At the HSE06 hybrid DFT level, monoclinic BaIrCl<sub>6</sub> (C2/c) shows a calculated energy band gap of 1.25 eV.

According to r2SCAN meta-GGA, LaAlGe2 (Cmcm) has a calculated energy band gap of 0.00 eV.

According to r2SCAN meta-GGA, tetragonal CuFeAlS<sub>4</sub> (P4<sub>1</sub>22) has a bulk elastic modulus of 96 GPa.

According to r2SCAN+rVV10 with HSE06 band edges, the Te<sub>Zn</sub> defect in tetragonal ordered Hg<sub>0.5</sub>Zn<sub>0.5</sub>Te (P-4m2) (at the chemical potential limit most favorable to the defect) (remark: further charges may be stable) has an E<sub>f</sub>(q = +2, E<sub>F</sub> = E<sub>VBM</sub>) of 1.15 eV, an E<sub>f</sub>(q = +1, E<sub>F</sub> = E<sub>VBM</sub>) of 1.16 eV and an E<sub>f</sub>(q = 0, E<sub>F</sub> = E<sub>VBM</sub>) of 1.41 eV.

At the r2SCAN meta-GGA level, the (21-3) surface of Y4Zr3O12 (P-1) (ending in Y2ZrO6 over Zr, from the bulk band edges) shows a valence band maximum below the vacuum level of 5.83 eV.

According to optB88-vdW, tetragonal ZrTe (P4/nmm) (biaxially strained by +1.2% in the (001) plane) has an average volume per atom of 26.8 A^3/atom. Measurements on unstrained ZrTe (P-6m2) find a volume of 23.68 Å³/atom (diffraction).

According to r2SCAN+SOC, monoclinic Co<sub>2</sub>Pt (C2/m) has a μ₀M_spin of 1.36 T.

At the r2SCAN meta-GGA level, alpha-Hf<sub>2</sub>O(PO<sub>4</sub>)<sub>2</sub> (at T = 600 K) shows a phononic part of the thermal conductivity of 2.9 W/m·K, a κ<sub>L</sub> (isotopically pure) of 2.9 W/m·K, a lattice thermal conductivity at a grain size of 100 nm of 2.4 W/m·K, a phonon thermal diffusivity D<sub>ph</sub> of 1.1 mm²/s, a C<sub>V</sub> of 2.75 MJ/(m³ K) and a heat-capacity-weighted anharmonic linewidth (% of frequency) of 4.0.

According to r2SCAN meta-GGA, monoclinic CsNbO<sub>3</sub> (P2<sub>1</sub>/c) (at T = 600 K) has a median velocity of phonons carrying heat along the best-conducting direction of 1.2 km/s and a median phonon lifetime (heat-carrying modes, κ<sub>max</sub> direction) of 0.49 ps.

According to r2SCAN meta-GGA, the (010) facet of monoclinic NiV<sub>2</sub>Se<sub>4</sub> (C2/m) (5.0 Å thin film) has a density of states N(E) averaged over approximately E<sub>F</sub> ± 0.2 eV of 0.571 states/eV per atom.

According to r2SCAN meta-GGA, ZrPd2Au6 (C2/m) has a wavelength of the reflectance dip of 620 nm and a R<sub>min</sub> at the reflectivity dip of 53 %.

According to r2SCAN meta-GGA, tetragonal RhIr<sub>2</sub>Ga<sub>4</sub> (I4/mmm) has an Ir–Ga nearest-neighbor distance of 2.58 Å and a Rh–Ga nearest-neighbor distance of 2.58 Å.

According to r2SCAN meta-GGA, the (011) facet of orthorhombic BaF<sub>2</sub> (Pnma) (terminated by F over F and Ba) has a surface energy γ of 0.49 J/m^2. When BaF2 (phase not stated) is measured, the surface energy is 0.28 J/m² (78 K).

According to r2SCAN meta-GGA, tetragonal Sc<sub>2</sub>MgPt<sub>3</sub> (P4/mmm) has a partial DOS of Sc 3d states at E<sub>F</sub> per eV and Sc atom of 0.45 and a partial DOS of Pt 5d states at E<sub>F</sub> per eV and Pt atom of 0.23.

According to r2SCAN+rVV10, Ta2MoS6 (P63/m) has a bulk elastic modulus of 54 GPa.

At the MACE-MPA-0 (machine-learned potential) level, Sn3Si4C5 (P3m1) shows a formation energy from the elements of 0.78 eV per atom.